Lattice constant a: theory against experiment

ScP (Fm-3m). Calculations give 5.208 Å with DFT-LDA. Experiment gives 5.312 Å (NaCl type), 5.309 Å (NaCl type, 298 K) and 5.313 Å (NaCl type, powder).

CoPtF6 (R-3). Calculations give 5.145 Å with HSE, 4.987 Å with r²SCAN and 4.993 Å with GGA-PBEsol. Experiment gives 5 Å.

AgTe3 (R3m). Calculations give 4.076 Å with GGA-PBEsol. Experiment gives 8.645 Å (diffraction).

B20 CrGe (P213). Calculations give 4.7 Å with GGA-PBEsol. Measurements give 4.8 Å (FeSi type (B20)), 4.78 Å (FeSi type), 4.798 Å and 4.796 Å (single crystal, powder X-ray diffraction).

SrPo (Fm-3m). Calculations give 6.857 Å with r²SCAN and 6.846 Å with HSE. In the lab it is 6.796 Å.

Mn2CoGe (F-43m). Calculations give 5.951 Å with r²SCAN. Measurements give 5.8 Å (polycrystal, powder XRD).

Hf6PtAl2 (P-62m). Calculations give 7.917 Å with r²SCAN. Experiment gives 7.905 Å (polycrystal, X-ray powder diffraction).

KS (P-62m). Calculations give 8.456 Å with GGA-PBEsol, 8.583 Å with GGA-PBE and 8.51 Å with r²SCAN. Experiment gives 8.49 Å (Na2O2 type, X-ray diffraction).

KMnSb (P4/nmm). Calculations give 4.495 Å with GGA-PBEsol. Measurements give 4.629 Å (diffraction).

defect chalcopyrite MnGa2S4. Calculations give 5.483 Å with GGA-PBE, 5.511 Å with HSE, 5.363 Å with GGA-PBEsol and 5.457 Å with r²SCAN. Experiment gives 5.46 Å (single crystal, X-ray diffraction).

PdCd (P4/mmm). Calculations give 3.003 Å with GGA-PBEsol and 3.039 Å with r²SCAN. In the lab it is 3.032 Å (296 K, powder XRD) and 3.028 Å (diffraction).

TbVO4 (I41/amd). Calculations give 7.067 Å with DFT-LDA, 7.141 Å with GGA-PBEsol, 7.228 Å with GGA-PBE, 7.161 Å with HSE, 7.155 Å with r²SCAN, 7.172 Å with rev-vdW-DF2, 7.309 Å with RPBE and 7.1 Å with HSE06+D3. Measurements give 7.177 Å (powder), 7.15 Å (diffraction) and 7.183 Å (tetragonal zircon, diffraction).

Zn4InFeO7 (P63/mmc). Calculations give 3.342 Å with PBE+U. Experiment gives 3.294 Å ((1,4)-type).

La5Ge3 (P63/mcm). Calculations give 9.019 Å with PBE0, 9.034 Å with GGA-PBE, 9.024 Å with r²SCAN, 8.92 Å with GGA-PBEsol, 9.086 Å with revPBE, 9.107 Å with RPBE, 9.027 Å with HSE and 9.095 Å with SCAN. Measurements give 8.941 Å.

MnRhSb (F-43m). Calculations give 6.005 Å with GGA-PBEsol and 6.101 Å with r²SCAN. Measurements give 6.145 Å (diffraction) and 6.152 Å (C1_b half-Heusler, 298 K).

vacancy-ordered double perovskite Cs2TeI6. Calculations give 12.09 Å with GGA-PBE, 11.61 Å with GGA-PBEsol, 12.77 Å with RPBE, 11.97 Å with PBE0, 11.73 Å with optB88-vdW, 11.9 Å with r²SCAN, 11.34 Å with DFT-LDA and 11.86 Å with r²SCANh. Experiment gives 11.7 Å (K2PtCl6 type, X-ray powder diffraction), 11.709 Å (300 K, time-of-flight neutron powder diffraction), 11.691 Å (single crystal, 293 K, single-crystal X-ray diffraction) and 11.72 Å (cubic).